DFT results

Q: What does DFT-r2SCAN give for Sr₂ZrIrO₆ (Fm3̄m)?
A: The volume is 13.2 Å³/atom.

Q: What does DFT-r2SCAN give for La₂MgH₈ (Immm)?
A: The volume is 10.7 Å³/atom.

Q: What does DFT-r2SCAN give for Y₄IrPd₂ (R3̄m)?
A: The volume is 23.6 Å³/atom.

Task: estimate the DFT-PBEsol result for ordered Cd₀.₂₅Hg₀.₂₅Zn₀.₅Te (I4̄).
Answer: volume 30.9 Å³/atom

Q: What does DFT-r2SCAN give for V₃AlN (Cmcm)?
A: The volume is 12.0 Å³/atom.

Task: estimate the DFT (LDA) result for PdGeS4 (P2/m).
Answer: volume 18.6 Å³/atom

Task: estimate the PET-OMat-S (machine-learned potential) result for MgSe (I4̄m2).
Answer: volume 27.0 Å³/atom

Q: What does DFT-HSE06 give for half-Heusler TiPtGe (-0.75% uniaxial deformation along [110])?
A: The volume is 17.3 Å³/atom.

Q: What does DFT-r2SCAN give for Ni3SiO5 (C2/m)?
A: The volume is 9.4 Å³/atom.

Task: estimate the r²SCAN-L result for D022 VAl₃.
Answer: volume 14.3 Å³/atom

Q: What does OFR2 give for TiMo₂Si₂C₅ (P3m1)?
A: The volume is 11.8 Å³/atom.

Task: estimate the DFT-r2SCAN result for Ba₂LaBiO₆ (R3̄).
Answer: volume 17.1 Å³/atom

Q: What does HSEsol give for Rh₄Pd (Immm) (remark: doubtful: a missing or small moment may come from starting with too little spin, or none)?
A: The volume is 13.4 Å³/atom.

Task: estimate the DFT (LDA) result for Ga₆Se₅S (P3m1).
Answer: volume 23.0 Å³/atom

Task: estimate the r²SCAN+rVV10 result for Mg₂BeCl₆ (C2/c).
Answer: volume 24.4 Å³/atom

Q: What does DFT-PBEsol give for Y₅Ge₄ (Pnma)?
A: The volume is 23.3 Å³/atom.
In the lab, it shows a volume of 24.04 Å³/atom (298 K, diffraction).

Task: estimate the DFT-r2SCAN result for LiSrCuF₆ (P312).
Answer: volume 13.1 Å³/atom

Task: estimate the DFT-r2SCAN result for CsS₂IO₈ (C2/m).
Answer: volume 18.9 Å³/atom

Task: estimate the optB88-vdW result for Lu₃N₂ (P3̄m1).
Answer: volume 16.4 Å³/atom

Task: estimate the r²SCAN+rVV10 result for BaLaCuSe3 (Pnma).
Answer: volume 27.7 Å³/atom

Q: What does DFT-r2SCAN give for Hf₈Ge₁₅RuO₄₈ (P1)?
A: The volume is 14.0 Å³/atom.

Q: What does DFT-PBEsol give for MnCoGe (P6₃/mmc)?
A: The volume is 11.7 Å³/atom.

Q: What does DFT-r2SCAN give for PmZn₃P₃ (P6₃/mmc)?
A: The volume is 19.9 Å³/atom.

Q: What does DFT-PBE give for Cu2Sb-type Mn₂Sb?
A: The volume is 16.6 Å³/atom.
In the lab, Mn2Sb (P4/nmm) shows a volume of 18.17 Å³/atom (diffraction).